Comparing methods with experiment: formation energy

cotunnite-type ThS2. Calculations give -2.229 eV/atom with HSE06, -2.267 eV/atom with PBE0, -2.302 eV/atom with r2SCAN, -2.057 eV/atom with PBEsol and -2.109 eV/atom with LDA. In the lab it is -627 kJ/mol, or -2.17 eV/atom (formation enthalpy, orthorhombic).

ZrIn2 (I41/amd). Calculations give -0.36 eV/atom with PBEsol, -0.4 eV/atom with r2SCAN, -0.299 eV/atom with PET-OMat-S (machine-learned potential), -0.422 eV/atom with r²SCAN+rVV10 and -0.278 eV/atom with MACE-MPA-0 (machine-learned potential). Measurements give -114.6 kJ/mol, or -0.3959 eV/atom (formation enthalpy, 298 K, drop solution calorimetry in liquid aluminium).

NaCl-type LuS. Calculations give -2.015 eV/atom with PBE+D3, -2.068 eV/atom with r2SCAN, -1.739 eV/atom with RPBE, -1.816 eV/atom with PBE and -2.011 eV/atom with PBEsol. Experiment gives -416.6 kJ/mol, or -2.159 eV/atom (formation enthalpy, powder, 298 K, Knudsen effusion mass spectrometry with Gibbs-Duhem integration).

MoAlB MAB phase (Cmcm). Calculations give -0.485 eV/atom with PBEsol, -0.471 eV/atom with MACE-MPA-0 (machine-learned potential), -0.45 eV/atom with PBE, -0.485 eV/atom with r²SCAN+rVV10 and -0.483 eV/atom with r2SCAN. Measurements give -132 kJ/mol, or -0.456 eV/atom (formation enthalpy, layered orthorhombic MoAlB, ceramic, 298 K, thermal analysis and calorimetry with literature data for MoB and Al).

tsumoite (BiTe). Calculations give -0.187 eV/atom with rev-vdW-DF2, -0.225 eV/atom with r2SCAN, -0.201 eV/atom with PBE, -0.181 eV/atom with LDA and -0.188 eV/atom with PBEsol. In the lab it is -34 kJ/mol, or -0.1762 eV/atom (formation enthalpy, 298 K, EMF of concentration cells).

Mg2CoH5 (P4/nmm). Calculations give -0.299 eV/atom with r2SCAN, -0.31 eV/atom with r²SCAN+rVV10 and -0.263 eV/atom with PBE. In the lab it is -215 kJ/mol, or -0.279 eV/atom (formation enthalpy).

NaMgF3 (Pnma). Calculations give -3.222 eV/atom with PBE, -3.369 eV/atom with HSE06, -3.513 eV/atom with r2SCAN, -3.38 eV/atom with PBE0 and -3.238 eV/atom with PBEsol. Experiment gives -1716 kJ/mol, or -3.557 eV/atom (formation enthalpy, 298 K) and -1702 kJ/mol, or -3.527 eV/atom (formation enthalpy, powder, 298 K, precipitation calorimetry).

Na3As-type K3As. Calculations give -0.363 eV/atom with HSE06 and -0.334 eV/atom with PBE. Experiment gives -186.2 kJ/mol, or -0.4825 eV/atom (formation enthalpy, 298 K) and -190 kJ/mol, or -0.48 eV/atom (formation enthalpy, 298 K, thermochemical tables).

α-PbO2. Calculations give -0.814 eV/atom with HSE06+D3, -0.739 eV/atom with HSE06, -0.971 eV/atom with SCAN+rVV10, -0.962 eV/atom with r2SCAN and -0.914 eV/atom with PBEsol. Experiment gives -63.2 kcal/mol, or -0.914 eV/atom (formation enthalpy, α, 298 K), -265.95 kJ/mol, or -0.9188 eV/atom (formation enthalpy, α (columbite type)) and -265.77 kJ/mol, or -0.91817 eV/atom (formation enthalpy, α, orthorhombic, 298 K).

γ′-Fe4N (Pm-3m). Calculations give -0.06 eV/atom with r2SCAN, -0.071 eV/atom with PBEsol, -0.063 eV/atom with PBE0, -0.032 eV/atom with PBE and -0.019 eV/atom with revPBE+D3. Experiment gives -10.7 kJ/mol, or -0.0222 eV/atom (formation enthalpy, 298 K) and -10.5 kJ/mol, or -0.0218 eV/atom (formation enthalpy, 298 K).

scheelite-type NH4ReO4 (I41/a). Calculations give -1.185 eV/atom with r²SCAN+rVV10. Experiment gives -945.6 kJ/mol, or -0.98 eV/atom (formation enthalpy, 298 K) and -975.5 kJ/mol, or -1.011 eV per atom (formation enthalpy).

UO3 (P-1). Calculations give -3.171 eV/atom with r²SCAN+rVV10. Experiment gives -291.8 kcal/mol, or -3.163 eV/atom (formation enthalpy, ε, 298 K, solution calorimetry), -291 kcal/mol, or -3.15 eV/atom (formation enthalpy, ε, 298 K, solution calorimetry), -291 kcal/mol, or -3.155 eV/atom (formation enthalpy, ε, triclinic, 298 K) and -1214 kJ/mol, or -3.146 eV/atom (formation enthalpy, ε, 298 K).

VI3 (R-3). Calculations give -0.707 eV/atom with r2SCAN. Measurements give -67 kcal/mol, or -0.726 eV/atom (formation enthalpy, BiI3 type, 298 K) and -280.33 kJ/mol, or -0.72636 eV/atom (formation enthalpy, hexagonal, 298 K).

ilmenite-type CoTiO3. Calculations give -2.475 eV/atom with r2SCAN, -2.542 eV/atom with HSE06, -2.359 eV/atom with LDA, -2.56 eV/atom with PBE0 and -2.079 eV/atom with PBE. Experiment gives -1207.5 kJ/mol, or -2.503 eV/atom (formation enthalpy, trigonal, 298 K), -1207 kJ/mol, or -2.5027 eV/atom (formation enthalpy, 298 K) and -291.5 kcal/mol, or -2.528 eV/atom (formation enthalpy, 298 K).

Na3AlH6 (P21/c). Calculations give -0.265 eV/atom with r2SCAN, -0.284 eV/atom with r²SCAN+rVV10 and -0.179 eV/atom with PBE. In the lab it is -238 kJ/mol, or -0.247 eV per atom (formation enthalpy).

delta-CsPbI3 (Pnma). Calculations give -1.154 eV/atom with HSE06, -1.166 eV/atom with PBE0, -1.052 eV/atom with PBE, -1.018 eV/atom with LDA and -1.214 eV/atom with r2SCAN. Measurements give -538.9 kJ/mol, or -1.117 eV/atom (formation enthalpy, solution calorimetry in DMSO).